First-principles data

GFN1-xTB (tight binding) run on ordered In0.5Ga0.5As (P3m1, no. 156), +2.4% biaxial strain in the (10-10) plane finished: atomic volume = 26.0 Å³/atom
PBEsol run on rock-salt yttrium nitride (Fm-3m, no. 225), -1.5% biaxial strain in the (111) plane finished: atomic volume = 14.0 Å³/atom; vs experiment: unstrained YN (Fm-3m): volume = 14.50 Å³/atom (diffraction)
PET-MAD-S 1.6 (machine-learned potential) run on strontium silver arsenide (SrAgAs) (I41md, no. 109) finished: atomic volume = 25.5 Å³/atom; vs experiment: SrAgAs (P63/mmc): volume = 24.55 Å³/atom (diffraction)
HSE06+D3(BJ) run on In1 Sb1 Se1 Te2 (C2/m, no. 12) finished: atomic volume = 28.3 Å³/atom